{"compound": "NiSnO3", "space_group": "#148", "method": "r2SCAN", "remark": "doubtful: two programs disagree under PBEsol", "theoretical band gap [eV]": 1.81}
{"compound": "Tc2Ag2Zn", "space_group": "#164", "system": "non-spin-polarized", "method": "r2SCAN", "theoretical band gap [eV]": 0.00}
{"compound": "ScSeS (010) surface", "space_group": "#2", "system": "9.6 Å thick layer", "method": "LDA", "theoretical band gap [eV]": 1.45}
{"compound": "RbCdCl3", "space_group": "P63/mmc", "system": "+1.5% biaxial strain in the (10-10) plane", "method": "ωB97X", "theoretical band gap [eV]": 9.60}
{"compound": "RbKBr2F2", "space_group": "Cmcm", "method": "r2SCAN", "theoretical band gap [eV]": 2.43}
{"compound": "paraelectric SbSI", "space_group": "#62", "system": "geometry optimized at the r²SCAN+rVV10 level", "method": "r2SCAN0", "theoretical band gap [eV]": 3.06, "measured": "band gap 1.9 eV (powder, room-temperature diffuse reflectance)"}
{"compound": "Pb6S5", "space_group": "#12", "system": "under biaxial strain of +1% in the (001) plane", "method": "revTPSS", "theoretical band gap [eV]": 0.00}
{"compound": "CaPd2Sb", "space_group": "#62", "method": "r2SCAN", "theoretical band gap [eV]": 0.00}